DFT results

Q: What does r2SCAN give for MgSn3 (P63/mmc)?
A: The main component V_zz of the EFG tensor at Mg is 0.16 ×10²¹ V/m², the EFG asymmetry parameter η at the Mg site is 0.00, the Mg quadrupolar coupling constant C_Q (absolute value) is 0.783 MHz, the highest NQR transition frequency for Mg is 0.235 MHz, the main component V_zz of the EFG tensor at Sn is -3.57 ×10²¹ V/m² and the EFG asymmetry parameter η at the Sn site is 0.29.

Q: What does PBEsol give for ScAlGe (#139)?
A: The lowest zone-center optical phonon frequency (negative if imaginary) is 106.6 cm-1, the ρ_ph(300 K) in the ab plane is 25.67 μΩ cm, the 300 K lattice-scattering resistivity along c is 23.84 μΩ cm, the electron-phonon coupling strength λ is 0.375 and the mean free path l_e of conduction electrons at 300 K is 7.069 nm.

Task: estimate the r2SCAN+rVV10 result for the (10-2) facet of NaTaTe2 (#11).
Answer: specific surface energy 0.47 J m-2

Task: estimate the r2SCAN+rVV10 result for barium telluride (BaTe) (#221).
Answer: Pugh ratio (K/G) 1.95, longitudinal sound velocity 3.23 km s⁻¹, transverse acoustic velocity 1.78 km s⁻¹, Debye sound velocity v_D 1.99 km s⁻¹, Debye temperature θ_D 177 K and minimal lattice thermal conductivity (k_min) 0.34 W/m-K

Q: What does SevenNet-0 (machine-learned potential) give for Rb2CsNbS4 (#121) (remark: doubtful: it relaxed to a cell whose proportions differ from the given one's by over 8%)?
A: The Voigt–Reuss–Hill shear modulus is 4.30 GPa, the Young's modulus E in the Hill approximation is 11.58 GPa, the c11 is 18.01 GPa, the c12 is 9.57 GPa, the c13 is 10.25 GPa and the c33 is 16.66 GPa.

Task: estimate the HSE06+D3 result for C9F5N (#2).
Answer: calculated density 1.766 g/cc, mean NN distance 1.292 Å, lattice parameter along the a axis 4.638 Å, b 9.370 Å, unit-cell parameter c 10.13 Å and mean first-shell distance ⟨R⟩ for the F site 1.319 Å

Task: estimate the DD-RSH-CAM with spin-orbit coupling result for cesium silver bismuth bromide (Cs2AgBiBr6) (#225) (on the r2SCAN+rVV10 structure).
Answer: computed minimum vertical gap between the valence and conduction bands 3.35 eV
Measurements on Cs2AgBiBr6 (Fm-3m) find a smallest direct gap of 2.5 eV (film, optical absorption).

Q: What does r2SCAN with HSE06 band edges give for substitutional Al on the Sn site in Cu2CdSnSe2S2 (#5) (in the growth that favours it most)?
A: The defect formation energy E^f for a mid-gap Fermi level is 0.64 eV.